According to r²SCAN, LiTa8Mo4N16 (P4/mmm) has a bulk modulus K of 323 GPa.
At the r²SCAN level, Au₂ZnAl (Cm) shows a density of states at the Fermi level with spin-orbit coupling of 0.21 per eV per atom.
According to r²SCAN, TlLa₂IO₈ (C2/m) has a distance to the convex hull of 69 meV atom⁻¹, a cohesion energy of 4.71 eV per atom, a mass density of 6.71 g/cc and a formation energy E_f calculated with spin–orbit coupling (SOC) of -1.871 eV per atom.
According to r2SCAN+rVV10, C6H22N2O6P2 (P21/c) has an O 2p electron count per atom (filled states) of 5.0, a barycentre of the filled part of the O 2p band referenced to the valence band edge E_v of -2.04 eV, a N 2p electron count per atom (filled states) of 4.0 and a barycentre of the filled part of the N 2p band referenced to the valence band edge E_v of -6.12 eV.
At the r²SCAN level, La2Rh4InGa3 (P-4m2) shows a cell volume per atom of 19.5 A^3/atom.
At the HSE06 level, CdSnP₂(100) covered by CdGeAs₂(100), lattice match 3 (remark: not checked against measurements) shows an E_v(film) - E_v(substrate) of 0.41 eV and an E_c(film) - E_c(substrate) of -0.34 eV.
At the GW (G0W0@r2SCAN) level, Al2Ge2O7 (C2/c) shows a computed smallest valence-to-conduction band separation at the same k-point of 7.01 eV, a QP weight at the VBM of 0.80, a QP weight at the CBM of 0.85, a computed band gap including spin-orbit coupling of 7.01 eV and a computed direct band gap with SOC of 7.01 eV.
At the HSE06 level, the BaLaCuO₃(010) surface (Cmcm) (top layer Ba, then CuO₂, from the bulk band edges) shows a surface ionisation energy of 3.46 eV.
When SrGeO3 (cubic perovskite, Pm-3m) is measured, the band gap is 2.7 eV. According to HSE06, strontium metagermanate (P1̄) has a computed energy band gap of 5.25 eV.
According to r²SCAN, K₃Cu₂HP₄O₁₄ (P1̄) has a net magnetic moment μ of 0.00 Bohr magnetons per atom.
At the PET-OMat-S (machine-learned potential) level, Sc₆ZnS₂ (P6̄2m) (P6̄2m ordered phase, 67% dissimilar pairs) shows a cell volume per atom of 19.1 A^3/atom.
According to r2SCAN+rVV10 shifted to the HSE06 gap, Co(SH)S (P2₁/m) has a computed onset–gap separation (E_onset − E_gap) of 0.18 eV, a photon energy at which the direct absorption coefficient reaches 10 μm⁻¹ of 2.40 eV, an α at 589 nm (direct transitions only) of 0.00 per μm and an ideal solar cell efficiency η (thickness L = 0.5 μm, direct absorption) of 18.2 %.
According to PBEsol+DMFT, a neutral nickel vacancy (site 3 of 3) in IrCo₆Ni₅ (Cmmm) (simulation box of 36 atoms) has a long-time d-shell moment in the paramagnet (maximum over sites) of 1.110 Bohr magnetons and a maximum instantaneous local moment of a d shell of 1.720 Bohr magnetons.
At the r²SCAN level, Y₂HfIr₄Ge₃ (P4̄m2) shows an interband part of Im ε(ω) at a photon energy of 3 eV of 15 and an interband part of Im ε(ω) at a photon energy of 5 eV of 11.
When C4HClN2S2 (P21/c) at ambient pressure is measured, the volume is 16.40 Å³/atom (100 K, diffraction). At the PET-OMat-S+D3(BJ) (machine-learned potential) level, C4HClN2S2 (P21/c) (at 0.5 GPa) shows a cell volume per atom of 15.6 A^3/atom.
According to rVV10, a two-dimensional crystal of ordered In₀.₅Ga₀.₅Te (P3̄m1) (1L) has an energy of cleavage of 0.32 J m-2.